Experiment gives C9H5N (P-1) at ambient pressure a volume of 11.28 Å³/atom (120 K, diffraction). When C₉H₅N [P1̄] (external pressure of 1.5 GPa) is calculated with PET-MAD-S 1.6+D3(BJ) (machine-learned potential), the cell volume per atom is 9.8 A^3/atom.
When Fe₃RuV₄ [P4/mmm] is calculated with r2SCAN, the V 3d orbital occupancy per atom is 3.9, the centre of gravity of the occupied V 3d states with respect to the Fermi energy is -2.36 eV, the Fe 3d orbital occupancy per atom is 6.7, the centre of gravity of the occupied Fe 3d states with respect to the Fermi energy is -2.83 eV, the Ru 4d orbital occupancy per atom is 7.3 and the centre of gravity of the occupied Ru 4d states with respect to the Fermi energy is -3.66 eV.
We ran r2SCAN+SOC on CdZn4Se5 [I-4m2] and found that its intrinsic carrier concentration at 900 K is 2.4e+15 cm^-3.
When Pd₅SnZr [P4/mmm] is calculated with r2SCAN, the Fermi-level DOS including spin-orbit effects is 0.25 per eV per atom.